Formula  Space group  Functional  Result  measured
CrPd$_{12}$Pt$_3$  P4/mmm  r²SCAN  density of states at the Fermi energy including spin-orbit interaction 1.36 per eV per atom  -
LuRu$_3$B$_2$  P6/mmm  r²SCAN  V/N 12.8 Å^3/atom  volume 12.88 Å³/atom (diffraction)